DFT results

iron aluminum hydride (Fe₆Al₂H) (Fm3̄m) was studied in DFT-r2SCAN, where its ε_misfit for the best simple lattice match to h-BN(0001) without symmetry breaking equals 3.7 %.

Within RPA+ on r2SCAN's orbitals, ruthenium hopping between interstitial positions in SiGe (ordered zinc-blende, q=0, unpaired electrons: 2) (remark: The search reached its limit of time before it had tried every likely hop, so a lower path is likelier than usual; r2SCAN's gap at that k-point is only 0.50 eV in one structure, and the RPA is unsure at small gaps) is found to have an Em (3D) of 1.02 eV.

rock-salt lanthanum phosphide (no spin) was studied in DFT-r2SCAN, where its crystallographic density Dx equals 5.04 g/cc and its cohesive energy per atom equals 5.48 eV per atom. In experiments on LaP (Fm-3m), the cohesive energy is 5.441 eV per atom (heats of formation). In experiments on LaP (cubic, Fm-3m), the density is 5.18 g/cm³ (theoretical density).

tungsten(VI) oxytetrabromide (I4) was studied in DFT-HSE06, where its calculated minimum direct energy gap equals 1.81 eV, its calculated band-gap energy (incl. SOC) equals 1.57 eV and its calculated lowest direct bandgap including spin-orbit interaction equals 1.57 eV.

zirconium vanadium nitride (ZrV₂N) (P4/nmm) was studied in PET-OMAD-S (machine-learned potential), where its lowest optical phonon frequency at Γ (imaginary shown as negative) equals 102.8 cm⁻¹.

rubidium manganese oxide (RbMn₄O₈) (P2₁/m) was studied in DFT-HSE06, where its calculated band gap equals 2.11 eV.

Within DFT-PBEsol, In5GaAs6 (P3m1) is found to have a lowest optical phonon frequency at Γ (imaginary shown as negative) of 27.86 cm⁻¹, an average lattice thermal conductivity at room temperature of 13.41 W m⁻¹ K⁻¹, a lattice thermal conductivity κ⊥ (normal to c) at room temperature of 14.40 W m⁻¹ K⁻¹ and a mean κ_lat of the monoisotopic crystal at room temperature of 13.44 W m⁻¹ K⁻¹.

The (0001) surface of sodium zinc germanide (NaZnGe) (P6̄m2) (slab: large) was studied in the study of adsorption in BEEF-vdW (on RPBE's structures), where its BEEF-vdW error estimate for E_ads(H) equals 0.11 eV, its BEEF-vdW ensemble standard deviation of the CO adsorption energy equals 0.12 eV and its BEEF-vdW ensemble spread of the difference between the H* and CO* binding energies equals 0.14 eV.

Within r2SCAN+rVV10, RbCrSnS4 (Pm) is found to have a Cr-projected spin moment magnitude from a calculation with spin-orbit coupling of 2.76 μ_B.

Within r2SCAN+rVV10 with HSE06 band edges, the point defect Seᵢ in barium indium selenide (BaIn₂Se₄) (Fddd) is found to have an emission linewidth at room temperature for hole capture by the -2 charge state of 0.37 eV.

Within AM05, strontium zinc oxide (Sr₃ZnO₄) (Cmmm) (remark: doubtful) is found to have a hole effective mass (harmonic mean over directions) of 0.798 m0.

TiNi4Ir (C2/m) was studied in DFT-r2SCAN, where its elastic constant C11 equals 377 GPa, its elastic constant C12 equals 181 GPa, its elastic constant C13 equals 138 GPa, its elastic constant C22 equals 376 GPa, its elastic constant C23 equals 143 GPa and its elastic constant C33 equals 426 GPa.

Within SG4, Hg₂GeSiP₄ (I4̄) is found to have a formation energy per atom of -0.03 eV per atom.

Within DFT-r2SCAN, lithium sulphide (Pnma) (remark: without LO-TO splitting) is found to have a top zone-centre optical mode of 469 cm⁻¹. Experimentally, Li2S (Fm-3m) has a highest zone-centre phonon of 373 cm⁻¹ (powder, Raman spectroscopy).

Ba2Cu2PtO6 (Cm) was studied in r2SCAN+SOC, where its Pt orbital magnetic moment (spin quantization axis along b) equals 0.011 μ_B and its platinum orbital moment m_orb for the [1 0 0.22] spin direction equals -0.007 μ_B.

the Mn-Fe-Pt compound MnFe₂Pt₉ (P4/mmm) was studied in DFT-r2SCAN, where its Mn-projected spin moment magnitude from a calculation with spin-orbit coupling equals 4.09 μ_B, its Fe-projected spin moment magnitude from a calculation with spin-orbit coupling equals 3.57 μ_B, its Pt-projected spin moment magnitude from a calculation with spin-orbit coupling equals 0.38 μ_B and its total spin moment (SOC included) equals 14.29 μB per formula unit.